First-principles data

DFT (LDA) gives tetragonal WRh₂Al (P4/mmm) a lowest optical phonon at the zone centre (negative if imaginary) of 145.4 cm⁻¹. DFT (r2SCAN) predicts that monoclinic Na₄Cd₂Si₃O₁₀ (C2/c) has an electron density of states mass of 0.45 m_e, an effective density of conduction states at 300 K of 7.6e+18 per cm³, a distance to the next conduction band of 0.43 eV, a hole mass of 3.8 m_e, a hole density of states mass of 4.9 m_e and an effective density of valence states at 300 K of 2.7e+20 per cm³. DFT (r2SCAN) predicts that trigonal SrLaPt₂As₂ (P3̄m1) has a superconducting temperature at other mu star (0.10) of 0.00 K and a superconducting temperature at other mu star (0.16) of 0.00 K. DFT (r2SCAN) predicts that TbCo12B6 (R-3m) (remark: metallic, and in good metals electrons carry most of the heat) has a bulk over shear modulus of 1.83, a longitudinal sound speed of 6.71 km/s, a transverse sound speed of 3.77 km/s, a mean sound speed of 4.20 km/s, a Debye temperature of 585 K and a minimum lattice thermal conductivity of 1.7 W/(m K). r2SCAN + spin-orbit coupling gives electrons in HfV2O7 (Pa-3) a Seebeck coefficient at 600 K (doping 1e+18 per cm³) of -681 μV/K, a Seebeck coefficient at 600 K (doping 1e+19 per cm³) of -483 μV/K, a Seebeck coefficient at 600 K (doping 1e+20 per cm³) of -288 μV/K and a Seebeck coefficient at 600 K (doping 1e+21 per cm³) of -115 μV/K. r2SCAN+rVV10 predicts that Li3NpBr8 (C2/m) has a formation energy of -1.47 eV/atom. DFT (r2SCAN) predicts that BiP3O9 (C2221) has a distance to the next valence band of 0.00 eV. DFT (r2SCAN) gives orthorhombic lithium carbide (Immm) (remark: without LO-TO splitting) a highest zone-center phonon frequency of 1930 cm-1. Experiment gives it a highest zone-centre phonon of 1872 cm⁻¹ (powder, Raman at room temperature). r2SCAN + spin-orbit coupling predicts that monoclinic Bi₄Sb₂S₉ (C2/c) has a valence spin splitting of 0.00 meV, a valence spin splitting coefficient α of 0.00 eV Å, a conduction spin splitting of 0.00 meV and a conduction spin splitting coefficient α of 0.00 eV Å. r2SCAN+rVV10 with HSE06 band edges predicts that the interface between Re(0001) and spinel-structured MgAl₂O₄(001) has an electron barrier of 3.37 eV. r2SCAN+rVV10 predicts that monoclinic C₁₄H₁₆MnN₂O₆ (P2₁/c) has an elastic constant (C11) of 40.5 GPa, an elastic constant (C12) of 15.7 GPa, an elastic constant (C13) of 25.2 GPa, an elastic constant (C22) of 20.6 GPa, an elastic constant (C23) of 16.8 GPa and an elastic constant (C33) of 35.2 GPa. HSE06 + spin-orbit coupling predicts that trigonal Mo₂SeS₃ (P3m1) has a undoped Seebeck coefficient with scattering by density of states (600 K) of 163 μV/K and a undoped Seebeck coefficient with scattering by density of states (900 K) of 108 μV/K. r2SCAN + spin-orbit coupling predicts that tetragonal TbAgSe₂ (I4₁md) (remark: The undoped crystal's own electrons and holes change the coefficient by 10 μV/K or more up to 10¹⁸ per cm³ at 900 K, and the second set's often at heavier doping and lower temperature too. Those values hang on the gap, and on giving electrons and holes the same relaxation time. r2SCAN usually makes a gap too narrow. In the DFT code and without spin-orbit coupling, HSE06 gives these bands a gap of 1.43 eV) has a undoped carriers of each sign (600 K) of 3e+15 per cm³ and a undoped carriers of each sign (900 K) of 1.5e+17 per cm³. hybrid DFT (HSE06) predicts that monoclinic LaPtGe₂ (P2₁/m) has a density of states within about 0.4 eV of the Fermi level of 0.303 states/eV per atom. r2SCAN+rVV10 gives triclinic Ca₃TaF₁₁ (P1̄) a formation energy of -3.98 eV/atom. DFT (r2SCAN) gives GaO (Immm) an electronic permittivity of 4.47, an ionic permittivity of 10.7, a refractive index of 2.12, a birefringence of 0.154, a reflectance below the gap of 0.128 and an electronic polarisability of 3.43 Å³ per formula unit. DFT (r2SCAN) gives YSc2Ga4 (I4/mmm) an absorption of a small sphere in water (400 to 700 nm) of 17 μm²/μm³ and an absorption of a small sphere in water (700 to 1350 nm) of 6.3 μm²/μm³. DFT (r2SCAN) gives tetragonal Ba₂Sc₂Bi₂S (I4/mmm) a Curie temperature of 116 K, a mean field temperature of 143 K, a Curie Weiss temperature of 143 K and a magnon bandwidth of 140 meV. DFT (LDA) gives orthorhombic Ga₂Sb₄N₃As₃ (Pmm2) a volume of 19.4 Å³/atom. r2SCAN0 gives delafossite cuprous aluminate (R3̄m) a calculated band gap of 4.49 eV. r2SCAN+rVV10 gives amorphous Si56Al32Zr12 oxide (remark: a learned potential made the glass) a Cahill-Pohl minimum thermal conductivity at 300 K of 1.1 W/(m K), a Cahill-Pohl minimum thermal conductivity at high temperature of 1.3 W/(m K), a longitudinal speed of sound of 6.05 km/s and a transverse speed of sound of 3.49 km/s. r2SCAN + spin-orbit coupling gives n-type carriers in orthorhombic LuAsSe (Pnma) (remark: The undoped crystal's own electrons and holes change the coefficient by 10 μV/K or more up to 10¹⁹ per cm³ at 300 K, up to 10²⁰ at 600 K and up to 10²⁰ at 900 K, and the second set's often at heavier doping and lower temperature too. Those values hang on the gap, and on giving electrons and holes the same relaxation time. r2SCAN usually makes a gap too narrow) a Seebeck coefficient at 900 K (doping 1e+18 per cm³) of -108 μV/K, a Seebeck coefficient at 900 K (doping 1e+19 per cm³) of -115 μV/K, a Seebeck coefficient at 900 K (doping 1e+20 per cm³) of -152 μV/K and a Seebeck coefficient at 900 K (doping 1e+21 per cm³) of -79 μV/K. r2SCAN+rVV10 predicts that C16H12FeN6S4 (P21/c) has an electrons per atom (filled shells, Fe 3d) of 6.1, a band centre from the Fermi level (filled shells, Fe 3d) of -3.94 eV, an electrons per atom (filled shells, C 2p) of 2.5, a band centre from the Fermi level (filled shells, C 2p) of -6.37 eV, an electrons per atom (filled shells, N 2p) of 3.5 and a band centre from the Fermi level (filled shells, N 2p) of -5.81 eV. r2SCAN + spin-orbit coupling gives electrons in ZnBeTe2 (Pmn21) a Seebeck coefficient at 300 K (doping 1e+18 per cm³) of -544 μV/K, a Seebeck coefficient at 300 K (doping 1e+19 per cm³) of -352 μV/K, a Seebeck coefficient at 300 K (doping 1e+20 per cm³) of -186 μV/K and a Seebeck coefficient at 300 K (doping 1e+21 per cm³) of -56 μV/K. r2SCAN+SOC predicts that CsMgCuSe2 (Cmme) has a formation energy of -1.12 eV/atom. DFT (PBEsol) gives rhombohedral NaAgPbSnCl₆ (R3) a mean electronic relative permittivity of 4.191 and a long-wavelength refractive index (mean over directions) of 2.047. r2SCAN shifted to the HSE06 gap gives tetragonal Rb₂HgGeO₄ (I4̄) a refractive index at 589 nm (across c) of 1.93 and a refractive index at 589 nm (along c) of 1.86. r2SCAN with spin-orbit coupling in second variation gives cubic Fe₂ReAl (Fm3̄m) an orbital moment of the most magnetic atom in r2SCAN of 0.096 μB. r2SCAN+rVV10 predicts that tetragonal MoO₂(101)/face-centered cubic Pd(111) has a work of separation of 2.73 J/m² and a shortest distance across of 2.16 Å. DFT (r2SCAN) predicts that the tetragonal Ta₂Au (110) surface (P4₂/mnm) (top layer Ta₆Au₂, then TaAu₂ and, on the other side, top layer TaAu₂, then Ta₂Au₂) has a mean surface energy of 2.35 J/m² and a mean tensile surface stress averaged over directions of 1.5 N/m. r2SCAN+rVV10 predicts that monoclinic Ba₂In₂As₂P (C2/m) has a mean interband ε2 from 800 to 2500 nm of 5.5. r2SCAN+rVV10 shifted to the HSE06 gap gives triclinic SrAs₂S₄ (P1) a refractive index at long wavelengths of 2.60, an electronic permittivity of 6.78, a refractive index at 589 nm of 2.98, a birefringence at long wavelengths of 0.396, a birefringence at 589 nm of 0.775 and an onset of direct absorption at 1 per μm of 2.19 eV.